## NaSbCl2F4 (P42/m)
r2SCAN meta-GGA results
principal EFG component Vzz at the Na site: 0.55 ×10²¹ V/m²
Na quadrupolar asymmetry parameter ηQ: 0.00
Na quadrupolar coupling constant CQ (absolute value): 1.39 MHz
highest ν_NQR(Na): 0.693 MHz
principal EFG component Vzz at the Sb site: -7.06 ×10²¹ V/m²
Sb quadrupolar asymmetry parameter ηQ: 0.12

## I4/mmm TiAl3(101) on I-42m Zr3GeO8(101)
r2SCAN+rVV10 with HSE06 band edges results
remark: this method failed a lab check: a barrier's change between two metals on one substrate
electron barrier height: 1.09 eV
hole barrier height: 4.62 eV

## Y2Cr2O7 (I41/a)
r2SCAN+U results
computed direct gap Eg^dir: 0.62 eV

## α-BaCu2Se2, biaxial ε∥ = +3%, (001) plane
r2SCAN meta-GGA results
longest Ba bond length in the first coordination shell: 3.729 Å
ε⊥ (normal to the (001) plane): -2.175 %

## Cd3Be2Se2Te3 (R3m)
DFT (PBEsol) results
computed lowest direct bandgap: 0.450 eV

## Ti3Sb (I4/mcm), (101)-oriented surface, thickness t = 11.6 Å
HISS results
computed Eg: 0.0 eV
observed: bulk Ti3Sb (A15, Pm-3n): band gap = 0 eV (a metal, no gap)

## anti-ThCr2Si2-type Gd2BiO2, biaxial ε∥ = +1%, (001) plane
DFT (PBEsol) results
lattice parameter a: 3.910 Å
c-axis length: 13.39 Å
ρ_calc: 9.011 g cm⁻³
mean distance to the closest neighbouring atom: 2.511 Å
distance from oxygen to the closest atom in its first coordination shell: 2.250 Å
longest O bond length in the first coordination shell: 2.250 Å
observed: unstrained Gd2BiO2 (I4/mmm): a = 3.918 Å (powder)

## LaPdZn (P63/mmc)
r2SCAN meta-GGA results
ΔEf: -0.7 eV per atom

## SrV6O11 (Cc)
r2SCAN+U results
average frequency weighted by the Sr partial VDOS: 109 cm⁻¹
average frequency weighted by the V partial VDOS: 288 cm⁻¹
average frequency weighted by the O partial VDOS: 432 cm⁻¹

## Y6PdTe2 (Pnma)
r2SCAN+rVV10 results
remark: One compound that might be among its lowest competing phases, Y8Te3 (from the Materials Project, space group C2/m, with 44 atoms in its primitive cell), went uncalculated, so the energy above the hull may be too low
E_above_hull: 0.0 meV atom⁻¹

## K2Hg2Br5 (C2/m)
r2SCAN+rVV10 results
R(450 nm): 11 %
R(550 nm): 7 %
R(633 nm): 37 %
R(650 nm): 36 %

## GdCo3B2 (P6/mmm)
r2SCAN meta-GGA results
logarithmic volume derivative of the magnetic moment: 0.75
bulk modulus (K): 202 GPa

## MgGaAl3 (P21/m)
r2SCAN meta-GGA results
principal EFG component Vzz at the Mg site: 0.46 ×10²¹ V/m²
Mg quadrupolar asymmetry parameter ηQ: 0.27
Mg quadrupolar coupling constant CQ (absolute value): 2.22 MHz
highest ν_NQR(Mg): 0.656 MHz
principal EFG component Vzz at the Ga site: 3.98 ×10²¹ V/m²
Ga quadrupolar asymmetry parameter ηQ: 0.05

## C8H12FeN2O4S (Pmc21)
r2SCAN+rVV10 results
principal EFG component Vzz at the S site: 1.33 ×10²¹ V/m²
S quadrupolar asymmetry parameter ηQ: 0.62
S quadrupolar coupling constant CQ (absolute value): 2.22 MHz
highest ν_NQR(S): 1.18 MHz

## Mg2O(CN2) (R-3m)
PET-MAD, harmonic, on a structure that the potential relaxed and DFT didn't results
minimum optical mode frequency at Γ from a machine-learning force field (MLFF, imaginary modes negative): 132 cm⁻¹
ω_max(Γ) (MLIP, no LO-TO splitting): 2180 cm⁻¹
minimum phonon frequency over cell-doubling q-points with a machine-learned interatomic potential (negative values denote imaginary frequencies): -32 cm⁻¹
most negative phonon frequency (MLIP, 0 if no imaginary modes): -32 cm⁻¹
phonon ω_max (MLIP): 2299 cm⁻¹

## orthorhombic potassium cadmium trifluoride, (010)-oriented surface, KF-terminated, with F beneath, from the bulk band edges
r2SCAN meta-GGA results
surface ionisation energy: 6.3 eV

## CdSiN2 (I-42d)
r2SCAN meta-GGA results
remark: signs depend on the cell's orientation
electronic contribution to the Pockels coefficient r63: -0.53 pm/V
electronic contribution to the Pockels coefficient r41: -0.56 pm/V

## CrB-type CaSi (Cmcm), -1% uniaxial strain along [100]
PBEsol+D3 results
average volume per atom: 23 Å^3/atom
observed: unstrained CaSi (Cmcm): volume = 24.22 Å³/atom (diffraction)

## cubic Sc2O3 (Ia-3), P on O's site
r2SCAN with HSE06 band edges results
remark: further charges may be stable
full width at half maximum of the emission band at room temperature for hole capture at charge -1: 0.63 eV

## CaAl2SiO6 (C2)
r2SCAN meta-GGA results
mh* (13° from c*): 15 m0
effective hole mass along a direction 13° from the a axis: 18 m0
effective mass of holes in the b direction: 38 m0

## Sc2PtPd (Fm-3m), (110)-oriented surface, thickness t = 9.2 Å
r2SCAN+SOC results
remark: doubtful
D(E) averaged from about 0.2 eV below to about 0.2 eV above EF: 0.546 states/eV per atom

## Cu6Se2S (C2/m)
r2SCAN meta-GGA results
solar absorptivity of the opaque material: 62 %
T_lum (film thickness 10 nm): 32 %
width of the hyperbolic region: 0.00 eV
mean interband ε″ (800–2500 nm): 5.2

## largely disordered CaZr–HfO2 interface, with 4.5 interfacial O atoms per nm²
r2SCAN meta-GGA results
remark: a learned potential made the glass
Φm of the separated electrode: 3.188 eV

## Tl4UO2(CO3)3 (C2/c)
r2SCAN meta-GGA results
modulus of rigidity: 8.7 GPa
Young's modulus of elasticity: 23.5 GPa
lateral contraction ratio ν: 0.35
ρ_calc: 6.63 g cm⁻³
bulk modulus (K): 25.7 GPa
AU: 0.39

## Ta2CrMn (Fm-3m)
r2SCAN meta-GGA results
computed Eg: 0.0 eV

## TiGe (Cmcm), with the lattice vectors of ZrGe
DFT (PBEsol) results
lowest zone-center optical phonon frequency (negative if imaginary): 84.07 cm⁻¹

## Ba5Zn3 (P4/mmm)
r2SCAN+rVV10 results
ΔEf: -0.1 eV per atom

## InAlN2 (Pna21)
r2SCAN meta-GGA results
remark: signs depend on the cell's orientation
frequency-doubling coefficient d32: -2.28 pm/V
frequency-doubling coefficient d31: 1.43 pm/V
frequency-doubling coefficient d33: -0.24 pm/V

## barium calcium tungsten oxide (C2/m), electron transport
HSE06 + spin-orbit coupling results
thermoelectric power (TEP) at room temperature with doping of 1e+18 per cubic centimetre: -590 μV/K
thermoelectric power (TEP) at room temperature with doping of 1e+19 per cubic centimetre: -393 μV/K
thermoelectric power (TEP) at room temperature with doping of 1e+20 per cubic centimetre: -206 μV/K
thermoelectric power (TEP) at room temperature with doping of 1e+21 per cubic centimetre: -70 μV/K

## KCoScCl6 (C2)
r2SCAN+U+rVV10 results
electron effective mass along b: 14 m0
electron effective mass along a: 24 m0

## BiMgO3 (Pnma)
r2SCAN meta-GGA results
solar absorptivity of the opaque material: 72 %
T_lum (film thickness 10 nm): 66 %
width of the hyperbolic region: 0.45 eV
mean interband ε″ (800–2500 nm): 4.8

## Lu2NiSn6 (Cmmm)
r2SCAN meta-GGA results
λ_dip (reflectance): 460 nm
reflectivity at the dip: 55 %